- CaCuAsHO5 (P212121, Z = 4, 293 K, diffraction): unit cell volume (lab-measured) 395.5 Å³, or 10.99 Å³ per atom
- Li2MgSnSe4 (orthorhombic diamond-like, Pmn21, Z = 2, single crystal, 296.15 K, single-crystal XRD): unit cell volume (lab-measured) 405.9 Å³, or 25.37 Å³ per atom
- Mn2B (CuAl2 type, I4/mcm, 12 atoms per cell, X-ray diffraction): unit cell volume (lab-measured) 111.5 Å³, or 9.29 Å³ per atom
- RbBrO3 (R3m, hexagonal axes, 15 atoms per cell): unit cell volume (lab-measured) 271.2 Å³, or 18.08 Å³ per atom
- As (α-As (hR2-As type), R-3m, hexagonal axes, 6 atoms per cell, 298 K): unit cell volume (lab-measured) 129.2 Å³, or 21.53 Å³ per atom
- SrTiO3 (I4/mcm, Z = 4, diffraction): unit cell volume (lab-measured) 236.8 Å³, or 11.84 Å³ per atom
- NiSe (NiAs type, P63/mmc, 4 atoms per cell): unit cell volume (lab-measured) 62.18 Å³, or 15.55 Å³ per atom
- LaSiNi2 (R-3m, hexagonal axes, 12 atoms per cell, 293 K, diffraction): unit cell volume (lab-measured) 211.5 Å³, or 17.63 Å³ per atom
- La2TiO5 (Pnma, 32 atoms per cell, 293 K, diffraction): unit cell volume (lab-measured) 494.9 Å³, or 15.47 Å³ per atom
- FeH5CNCl2O2 (C2/c, 48 atoms per cell, 90 K, diffraction): unit cell volume (lab-measured) 578.9 Å³, or 12.06 Å³ per atom
- Sm2TeO2 (I4/mmm, 10 atoms per cell, X-ray diffraction): unit cell volume (lab-measured) 202.3 Å³, or 20.23 Å³ per atom
- Rb2CoH12Se2O14 (P21/c, 62 atoms per cell, 293 K, diffraction): unit cell volume (lab-measured) 724.5 Å³, or 11.69 Å³ per atom
- KBr (NaCl structure, Fm-3m, Z = 4, x-ray diffraction): unit cell volume (lab-measured) 284.6 Å³, or 35.58 Å³ per atom
- MgO (Fm-3m, Z = 4, 300 K, diffraction): unit cell volume (lab-measured) 74.77 Å³, or 9.35 Å³ per atom
- K4MnCl6 (K4CdCl6 type, R-3c, hexagonal axes, Z = 6, hexagonal cell): unit cell volume (lab-measured) 1823 Å³, or 27.62 Å³ per atom
- Sr2ZnN2 (I4/mmm, 10 atoms per cell, diffraction): unit cell volume (lab-measured) 192.4 Å³, or 19.24 Å³ per atom